Simulation summary

Hg<sub>2</sub>P<sub>3</sub>Cl in C2/c, No. 15, conduction electrons by r²SCAN + SOC -> peak τ-scaled power factor σS²/τ at room temperature 5.7 ×10¹⁰ W/(m K² s), peak τ-scaled power factor σS²/τ at 600 K 19 ×10¹⁰ W/(m K² s), peak τ-scaled power factor σS²/τ at 900 K 34 ×10¹⁰ W/(m K² s)
Ag2SnSe3 in Imm2 by r²SCAN+rVV10 (remark: has imaginary modes) -> minimum phonon frequency (negative if imaginary) -11 1/cm
Y<sub>2</sub>Ag<sub>3</sub>AuAl<sub>4</sub> in P-4m2, No. 115 by r2SCAN -> bulk elastic modulus 95 GPa
MgLaSn in I4/mmm, No. 139 by SevenNet-l3i5 (machine-learned potential) -> lowest optical phonon frequency at Γ (imaginary shown as negative) 44.75 1/cm
Y<sub>2</sub>TiVO<sub>6</sub> in P2<sub>1</sub>/c, No. 14 by r²SCAN+U -> root-mean-square displacement of yttrium atoms along a at 298 K 0.071 Å, RMS atomic displacement (Y, b axis, 298 K) 0.063 Å, u<sub>rms</sub>,∥c(Y, 298 K) 0.074 Å, root-mean-square displacement of titanium atoms along a at 298 K 0.062 Å, RMS atomic displacement (Ti, b axis, 298 K) 0.061 Å, u<sub>rms</sub>,∥c(Ti, 298 K) 0.062 Å
BaCuP in P6<sub>3</sub>/mmc, No. 194 by r²SCAN, from the Fermi surface -> average plasma frequency ω<sub>p</sub> 1.43 eV
CsW(PO<sub>4</sub>)<sub>2</sub> in C2/m, No. 12 by r2SCAN -> density ρ 4.32 g/cm3, energy relative to competing phases 17 meV/atom, cohesive energy 5.53 eV per atom
amorphous Ge<sub>33.33</sub>O<sub>66.67</sub>, H<sub>i</sub> center by HSE06 (remark: this method missed its lab check; a learned potential made the glass) -> spread (1σ) across sites of the vertical defect level above E<sub>v</sub> for charge 0 to +1 0.15 eV, spread (1σ) across sites of the vertical defect level above E<sub>v</sub> for charge -1 to 0 0.35 eV
amorphous In63Sn23Si8W6 oxide by r²SCAN+rVV10 (remark: a learned potential made the glass) -> density ρ 6.44 g/cm3
Rh<sub>4</sub>Be<sub>3</sub>Al in Im-3m, No. 229, spin-orbit: if heavy by r2SCAN -> electrical resistivity of a square nanowire 8 nm wide at room temperature (r2SCAN, with any SOC correction) 12.9 uOhm cm
BaCa<sub>2</sub>Mg<sub>2</sub> in P4/mbm, No. 127 by r2SCAN -> mean atomic volume 37 Å³/atom
RbAuSeO<sub>2</sub> in C2/c, No. 15 by PBEsol -> lowest optical phonon frequency at Γ (imaginary shown as negative) 21.31 1/cm, direction-averaged optical dielectric constant 4.260, orientationally averaged refractive index in the long-wavelength limit 2.064
Ba<sub>3</sub>Ta<sub>2</sub>MoO<sub>9</sub> in P-3m1, No. 164 by r²SCAN+U -> volume dependence of the magnetic moment, ∂ln m/∂ln V 0.58, bulk modulus −V(∂P/∂V) 175 GPa
SrZnF4 in P21/c by r2SCAN -> Pugh ratio (K/G) 2.66, speed of longitudinal sound waves 5.13 km s⁻¹, shear sound velocity 2.57 km s⁻¹, Debye sound velocity v<sub>D</sub> 2.88 km s⁻¹, Debye temperature T<sub>D</sub> 358 K, minimum lattice contribution to the thermal conductivity 1.0 W m⁻¹ K⁻¹
Cs<sub>7</sub>Cd<sub>3</sub>Br<sub>13</sub> in I4/mcm, No. 140 by r²SCAN+rVV10 -> root-mean-square displacement of Cs along one axis at 0 K 0.055 Å, root-mean-square displacement of Cd along one axis at 0 K 0.048 Å, root-mean-square displacement of Br along one axis at 0 K 0.060 Å
Sc7Hf in Fm-3m by r2SCAN -> reflectance (λ = 450 nm) 43 %, reflectance (λ = 550 nm) 50 %, reflectance (λ = 633 nm) 55 %, reflectance (λ = 650 nm) 56 %
MgZr<sub>4</sub>C<sub>3</sub> (01-12) surface in R-3m, No. 166, top layer Zr, then C, Zr and MgC by r2SCAN -> outward relaxation of surface Zr atoms relative to the slab center -0.26 Å
Ba5Al2S8 in Cmce by r²SCAN+rVV10 -> energy separation between the two highest valence bands 0.00 eV
monoclinic tricobalt tetraselenide by r2SCAN -> ħω_p 0.72 eV, rms band velocity at the Fermi level 2.03 ×10⁵ m/s, product of electrical resistivity ρ and carrier mean free path λ 215 ×10⁻¹⁶ Ω m², min. plasma freq. 0.54 eV, maximum Drude plasma frequency 0.90 eV, product of resistivity and electron mean free path along the most favourable axis 145 ×10⁻¹⁶ Ω m²
KCoO<sub>2</sub> in P4/nmm, No. 129 by r²SCAN+U+rVV10 (remark: the magnetic order is undecided) -> magnetization M 0.0 μB per atom
TiMnRhSi in F-43m, No. 216 by SCAN -> mean atomic volume 12 Å³/atom
ordered Cd<sub>0.25</sub>Zn<sub>0.75</sub>Te in R3m, No. 160, [11-20] axis strained uniaxially by +3% by r2SCAN -> mean atomic volume 31 Å³/atom
CdSnAsP in I2<sub>1</sub>2<sub>1</sub>2<sub>1</sub>, No. 24 by r2SCAN -> bulk elastic modulus 60 GPa
rutile MnF2 in P42/mnm, (101) surface, ending in F over Mn by r²SCAN+U -> offset of occupied surface levels above the VB edge 0.11 eV, scalar surface stress ½ Tr f (positive if tensile) 0.6 N/m
ordered Cd<sub>0.5</sub>Zn<sub>0.5</sub>Te<sub>0.25</sub>Se<sub>0.75</sub> (11-1) surface in C2, No. 5, top layer CdSe, then ZnSe, from the bulk band edges by r²SCAN+rVV10 -> surface ionization energy 5.7 eV
Ge<sub>1−x</sub>Sn<sub>x</sub> (x = 0.125)/Si<sub>0.875</sub>Ge<sub>0.03125</sub>Sn<sub>0.09375</sub>, coherently strained to (001)-oriented Ge<sub>0.96875</sub>Sn<sub>0.03125</sub> by HSE06 + SOC -> E<sub>v</sub>(Ge<sub>0.875</sub>Sn<sub>0.125</sub>) - E<sub>v</sub>(Si<sub>0.875</sub>Ge<sub>0.03125</sub>Sn<sub>0.09375</sub>) 0.599 eV, computed energy gap of Si<sub>0.875</sub>Ge<sub>0.03125</sub>Sn<sub>0.09375</sub> 0.504 eV
CaBi<sub>2</sub>O<sub>4</sub> in Fdd2, No. 43 by r²SCAN shifted to the HSE06 gap + SOC -> computed absorption edge offset above E<sub>g</sub> 0.30 eV, direct absorption onset at α = 10 μm⁻¹ 2.75 eV, direct contribution to the absorption coefficient at 589 nm 2.8 per μm, ideal solar cell efficiency η (thickness L = 0.5 μm, direct absorption) 20.1 %
Pd4Cu3In in I4/mmm by r2SCAN -> 5p-projected electron count per In site in the occupied bands 2.1, centre of gravity of the occupied In 5p states with respect to the Fermi energy -3.93 eV
La<sub>2</sub>ScAlO<sub>6</sub> in P2<sub>1</sub>/c, No. 14, Si<sub>Al</sub> center by r²SCAN with HSE06 band edges (remark: further charges may be stable) -> (0/+) charge transition level above the VBM 5.03 eV, (0/+) charge transition level below the CBM 0.88 eV
ordered Cs<sub>1.5</sub>K<sub>0.5</sub>NaAs in P3m1, No. 156 by r²SCAN+rVV10 shifted to the HSE06 gap -> refractive index n (λ → ∞) 2.62, clamped-ion dielectric permittivity ε(∞) 6.88, n(589 nm) 3.16, birefringence Δn at long wavelengths 0.068, birefringence (λ = 589 nm) 0.033, direct absorption onset at α = 1 μm⁻¹ 1.17 eV
RuIn<sub>3</sub> in P4<sub>2</sub>/mnm, No. 136 by Boltzmann equation in r²SCAN -> off-diagonal fraction κ<sub>OD</sub>/κ<sub>L</sub> at room temperature (BTE, r2SCAN) 5.00 %, highest-to-lowest directional ratio of lattice thermal conductivity κ<sub>l</sub> at room temperature obtained by solving the BTE with r2SCAN force constants 1.20, lowest directional κ<sub>L</sub> at room temperature (r2SCAN, phonon BTE) 3.33 W m⁻¹ K⁻¹, r2SCAN BTE mode-averaged phonon linewidth normalized by frequency at room temperature 1.20 %, mean phonon thermal conductivity at room temperature calculated with the r2SCAN functional 3.77 W m⁻¹ K⁻¹; vs experiment: thermal conductivity = 2 W/(m K) (polycrystal, 290 K, steady state)
Ca<sub>2</sub>Rh<sub>4</sub>AlSi<sub>3</sub> in P-4m2, No. 115 by r2SCAN -> ħω_p 4.19 eV, rms band velocity at the Fermi level 5.18 ×10⁵ m/s, product of electrical resistivity ρ and carrier mean free path λ 15.5 ×10⁻¹⁶ Ω m², min. plasma freq. 3.41 eV, maximum Drude plasma frequency 4.53 eV, product of resistivity and electron mean free path along the most favourable axis 12.7 ×10⁻¹⁶ Ω m²